Compound & Space group & System & Method & Bulk modulus [GPa] & experiment \\
\hline
ordered In$_{0.5}$Al$_{0.5}$N & P3m1 & - & r2SCAN+rVV10 & 171 & - \\
Hf2Ti3In2 & C2/m & - & DFT (r2SCAN) & 101 & - \\
CaLa$_2$RhO$_6$ & P2$_1$/c & - & DFT (r2SCAN) & 150 & - \\
NaSn4Se8 & P-3m1 & - & r2SCAN+rVV10 & 25 & - \\
Hf8CoSi3 & P422 & - & DFT (r2SCAN) & 141 & - \\
YNbO$_4$ & I4$_1$/amd & - & SevenNet-0 (machine-learned potential) & 121 & - \\
Pd6Ga2Sb & P-62m & - & DFT (r2SCAN) & 140 & - \\
ScHfTi$_2$O$_4$ & P2/m & - & SevenNet-l3i5 (machine-learned potential) & 237 & - \\
Ti$_2$FeRhSb$_2$ & R3m & - & DFT (r2SCAN) & 124 & - \\
NaNd(SO$_4$)$_2$ & P$\bar{1}$ & - & DFT (r2SCAN) & 66 & - \\
Ti5Si3 & P63/mcm & - & SCAN & 149 & bulk modulus 140 GPa (single crystal, Hill average of elastic constants measured by resonance) \\
Hf3In5 & Cmmm & - & DFT (r2SCAN) & 95 & - \\
SrSc$_2$O$_4$ & Fd$\bar{3}$m & - & DFT (r2SCAN) & 138 & - \\
TiPt$_2$Au & Pmmn & - & DFT (r2SCAN) & 224 & - \\
ordered HfTe$_{1.5}$S$_{0.5}$ & C2/m & - & r2SCAN+rVV10 & 23 & - \\
Ba(PF$_6$)$_2$ & P1 & - & r2SCAN+rVV10 & 20 & - \\
Y3Mg2Ru & Cmmm & - & DFT (r2SCAN) & 56 & - \\
Ne & P63/mmc & at 1.5 GPa & HSE06+D3 & 13 & Ne (fcc, Fm-3m) at ambient pressure: bulk modulus 1.1 GPa (low temperature) \\
NbMn5Ru4 & Cmmm & - & DFT (r2SCAN) & 170 & - \\
BeCdGe$_2$As$_4$ & I$\bar{4}$ & - & DFT-PBEsol & 68 & - \\
Gd$_2$YN$_3$ & P$\bar{3}$m1 & - & DFT (r2SCAN) & 163 & - \\
SnGeSi$_2$O$_8$ & P2/m & - & PET-OMAD-S (machine-learned potential) & 246 & - \\
Ta2FePdSn2 & I-42d & - & DFT (r2SCAN) & 171 & - \\
EuRu4P12 & Im-3 & - & DFT (r2SCAN) & 170 & - \\
HgBeTe2 & Pna21 & - & r2SCAN+rVV10 & 51 & - \\
CaO & P6$_3$/mmc & - & PET-OMAD-S (machine-learned potential) & 110 & CaO (lime, Fm-3m): bulk modulus 105.9 GPa (adiabatic, ultrasonic) \\
Ca$_6$InGaO$_2$ & Fm$\bar{3}$m & - & MACE-MPA-0 (machine-learned potential) & 53 & - \\
La$_4$As$_2$N$_2$Se & C2/m & - & r2SCAN+rVV10 & 46 & - \\
huntite-type GdFe$_3$(BO$_3$)$_4$ & - & - & r2SCAN+rVV10, Reuss's bound, as under hydrostatic pressure & 175 & - \\
MoRu$_2$Ag & P4/mmm & - & DFT-PBEsol & 224 & - \\
CaFeO2 & P-421m & - & r2SCAN+U & 113 & - \\
Ba$_4$As$_2$O & P2$_1$/m & - & r2SCAN+rVV10 & 27 & - \\